Simulation summary

Task: estimate the r²SCAN result for a self-trapped electron in cotunnite-type CaH2 (Pnma) (remark: no self-trapped carrier was found).
Answer: polaron binding energy 0.00 eV

Q: What does r²SCAN give for MgNi3Ge2 (P6_3/mmc, #194)?
A: The Im ε_inter at ħω = 3 eV is 10 and the Im ε_inter at ħω = 5 eV is 8.6.

Q: What does r2SCAN+SOC give for holes in KNaTe (Pnma)?
A: The (S²σ/τ)_max at T = 300 K is 6.6 ×10¹⁰ W/(m K² s), the (S²σ/τ)_max at T = 600 K is 14 ×10¹⁰ W/(m K² s) and the (S²σ/τ)_max at T = 900 K is 18 ×10¹⁰ W/(m K² s).

Q: What does r²SCAN give for YMn4B (P6/mmm, #191)?
A: The CIELAB lightness L* is 76, the CIELAB a* (+ red, − green) is 1, the CIELAB b* is 2 and the colour coordinate C* (CIELAB) is 2.

Q: What does r²SCAN give for Ca2BN2 (I4/mmm, #139)?
A: The unscreened Drude plasma energy is 1.54 eV, the smallest eigenvalue of the unscreened plasma frequency tensor is 1.39 eV, the lowest plasmon energy ħω_pl is 0.72 eV, the onset of interband transitions is 1.09 eV, the width of the transparent region above the plasmon frequency is 0.37 eV and the absorptance averaged over the solar spectrum in the opaque limit is 71 %.

Task: estimate the r²SCAN result for WRu3 (I4/mmm, #139).
Answer: N(EF) including spin-orbit coupling 0.81 per eV per atom and atomisation energy per atom including spin-orbit effects 6.44 eV per atom

Q: What does r²SCAN give for Hf4SiC2As (P-6m2)?
A: The incompressibility is 174 GPa.

Task: estimate the r2SCAN+rVV10 shifted to the HSE06 gap result for GaS2 (P-1, #2).
Answer: theoretical blueshift of the absorption onset from the bandgap 0.26 eV, threshold energy for direct absorption of 10 per micrometer 4.14 eV, 589 nm absorption coefficient due to k-conserving transitions 0.00 per μm and photovoltaic efficiency limit of a 0.5 μm film from direct optical transitions 12.3 %

Q: What does r²SCAN give for fcc La (Fm-3m)?
A: The atomic volume is 36.9 A^3/atom.
Measurements on it find a volume of 37.30 Å³/atom (diffraction).

Q: What does r²SCAN give for Ni14RhGa (Amm2, #38)?
A: The Vzz(Rh) is 2.17 ×10²¹ V/m², the asymmetry parameter of the electric field gradient at Rh is 0.57, the Vzz(Ga) is -3.60 ×10²¹ V/m², the asymmetry parameter of the electric field gradient at Ga is 0.16, the magnitude of CQ(Ga) is 14.9 MHz and the highest Ga NQR frequency is 7.48 MHz.

Q: What does r²SCAN give for Cu4NiSi2S7 (C2, #5) (external pressure of 6 GPa)?
A: The DOS within ~0.4 eV of EF is 0.293 states/eV per atom, the spin polarisation in the vicinity of the Fermi level is -15.19 % and the largest local magnetic moment (spin contribution) is 1.145 μ_B.

Q: What does r²SCAN give for Al_Zn in Sr4Zn (Pm-3m, #221) (on 1 of 8 sublattice sites)?
A: The unit-cell parameter a is 6.324 Å, the mean distance between the dopant and its 6 nearest neighbours is 3.190 Å and the volumetric strain based on volume per atom is 0.858 %.